First-principles data

compound & symmetry & system & theory & result & measured \\
\hline
Ga$_{2}$SeTe$_{2}$ & - & freestanding sheet, cell parameters taken from Sc$_{2}$SeTe$_{2}$ & revPBE & work function 5.27 eV & - \\
MnNi$_{6}$Al & P4/mmm & - & r2SCAN meta-GGA & net magnetic moment 0.81 μB per atom & Mn0.5Al0.5Ni3 (alloy, Pm-3m): saturation moment per atom 0.465 μB (Spontaneous magnetisation extrapolated to 0 K) \\
HfNiGe & Pnma & no spin & r2SCAN meta-GGA & volume 15.1 Å³ per atom & - \\
LiLuTl$_{2}$ & I4/mmm & - & r2SCAN meta-GGA & volume 23.4 Å³ per atom & - \\
Fe$_{5}$V$_{3}$O$_{12}$ & P2$_{1}$ & - & r²SCAN+U & net magnetic moment 0.15 μB per atom & - \\
CaAgTeF & P4/nmm & - & DFT (PBEsol) & density 6.088 g/cm³; mean distance to the nearest neighbour 2.623 Å; lattice constant a 4.115 Å; mean distance from the Ca site to its 4 nearest neighbours 2.389 Å & - \\
NaSn$_{2}$As$_{2}$ & R-3m & - & r²SCAN+rVV10 & density 5.35 g/cm³; energy above competing phases -24 meV/atom; cohesive energy 3.16 eV/atom; states at Fermi level 0.305 per eV per atom & - \\
barium orthotitanate & I4/mmm & (001) slab, 6.7 Å thick & HSE06 hybrid DFT & calculated band gap 3.18 eV & - \\
BeGaBS$_{4}$ & I-4 & - & HSEsol & calculated band gap 3.15 eV & - \\
Ca$_{4}$MgTl$_{5}$ & P4/mmm & - & r2SCAN meta-GGA & width of the hyperbolic range of photon energy 0.00 eV; chroma C* 17; lightness L* 85; redness a* 6; yellowness b* 16; least plasma energy over polarisations 5.80 eV & - \\
Sr$_{3}$Ir$_{2}$O$_{9}$ & Cm & - & r²SCAN+rVV10 & volume 12.5 Å³ per atom & - \\
V5Ni4P4 & I4/m & - & DFT (PBE) & formation energy -0.77 eV per atom & - \\
RaAsS$_{3}$ & C2/m & - & HSE06 hybrid DFT & calculated least direct gap 2.63 eV; calculated band gap with spin-orbit coupling 2.62 eV & - \\
ilmenite-type zinc metagermanate & R-3 & - & HSE06 hybrid DFT & calculated least direct gap 4.62 eV & - \\
RuTi$_{2}$C$_{2}$N & P-3m1 & - & r2SCAN meta-GGA & volume 9.8 Å³ per atom & - \\
Sr2LuGaO5 & Ima2 & - & DFT (PBEsol) & density 6.23 g/cm³ & - \\
Zn4TeCl6 & R3 & - & HSE06 hybrid DFT & calculated least direct gap 4.69 eV; calculated band gap with spin-orbit coupling 4.54 eV & - \\
Cs$_{2}$SiH$_{2}$Cl$_{4}$ & I4/mmm & - & HSE06 hybrid DFT & calculated band gap 5.59 eV & - \\
Cs$_{2}$CoMnS$_{4}$ & Imm2 & - & r2SCAN meta-GGA & density 3.62 g/cm³; energy above competing phases -17 meV/atom; cohesive energy 3.70 eV/atom & - \\
InSn$_{2}$ICl$_{4}$ & I4/mcm & - & r2SCAN meta-GGA & formation energy -0.94 eV per atom & - \\
NbRu$_{2}$Al & P4/mmm & - & SevenNet-l3i5 (machine-learned potential) & lowest optical phonon at the zone centre (negative if imaginary) 97.63 cm⁻¹ & - \\
K$_{3}$InAs$_{2}$ & Ibam & - & r²SCAN+rVV10 & bulk modulus 19 GPa & - \\
gallium nitride & P-6m2 & - & HSE06@PBE & calculated band gap 2.59 eV & GaN (P63mc): band gap 3.39 eV (bulk) \\
Cs$_{6}$Ge$_{3}$Br$_{2}$Cl$_{10}$ & Cm & - & r²SCAN+rVV10 & density 3.47 g/cm³; energy above competing phases 28 meV/atom; cohesive energy 3.30 eV/atom & - \\